Calculated properties

Calculations on Zr5TaRu8Ga2 (P2/m) (+2.4% biaxial strain in the (100) plane, other dimensions held) with r2SCAN yield a mean distance to the closest neighbouring atom of 2.729 angstrom, a minimum first-shell distance around Ta of 2.704 angstrom and a longest Ta–neighbour distance in the first coordination sphere of 2.781 angstrom. With SevenNet-l3i5 (machine-learned potential), we obtain for Ti2CoAl3 (R-3m) (at 8 GPa) a lowest optical phonon frequency at Γ (imaginary shown as negative) of 62.35 1/cm. With HSE06, we obtain for the Ba 3d5/2 core level of NbLaBa2O6 (C2/m) a binding energy with respect to the top of the valence band of 773.41 eV. With BEEF-vdW, we obtain for the (110) surface of La6Co2N (C2/m) (14.9 Å film) an electronic density of states near the Fermi level (within about 0.2 eV) of 1.078 states/eV per atom. Calculations on NaMgF3(010)/Rh2O3(100) with r2SCAN+rVV10 with HSE06 band edges yield a ΔEv (film relative to the substrate) of -3.88 eV and a ΔEc (film relative to the substrate) of 3.17 eV. With AK13, we obtain for Tl3SeO3F3 (R3m) an effective mass of electrons of 0.61 m_e. Calculations on MnP-type NiSi (Pnma) with r2SCAN-L yield an enthalpy of formation of -0.40 eV atom⁻¹. As measured, it has a formation enthalpy of -86.3 kJ/mol. With r2SCAN, we obtain for Ga3AlFe2O8 (R-3m) (remark: not the ground state; doubtful: the run may have ended in a false, metastable or unconverged electronic or spin state) a lowest optical phonon frequency at Γ (imaginary shown as negative) of -348.1 1/cm. With r2SCAN+U, we obtain for Ca2MnPtO6 (C2/m) a calculated bandgap of 0.58 eV. Calculations on the interface between Rh(111) and SnO2-terminated cubic perovskite-type BaSnO3(001) with r2SCAN+rVV10 with HSE06 band edges yield an n-type Schottky barrier of 0.251 eV. Calculations on Os4ZrHfSi2 (P4/mmm) with r2SCAN yield a calculated bandgap of 0.67 eV. With r2SCAN, we obtain for Fe2Lu2O3Se2 (I4/mmm) an electronic density of states near the Fermi level (within about 0.2 eV) of 0.234 states/eV per atom, a spin polarisation in the vicinity of the Fermi level of -99.08 % and a max. atomic spin moment ms of 3.503 μB. With PET-OMAD-S+D3(BJ) (machine-learned potential), we obtain for BeLiKTe2 (P3m1) a lowest optical phonon frequency at Γ (imaginary shown as negative) of 62.21 1/cm. Calculations on Ba3P3O10Cl (Pca21) with HSE06 yield a calculated minimum direct energy gap of 7.04 eV and a calculated band gap with SOC of 7.04 eV. Calculations on CsLiPdF6 (P312) with mBEEF (remark: doubtful) yield an effective mass of electrons of 5.10 m_e. With HSE06, we obtain for the IrF3(10-10) surface (R-3c) (outermost layer IrF3, subsurface IrF3, from the bulk band edges) a CBM depth below vacuum of 3.85 eV.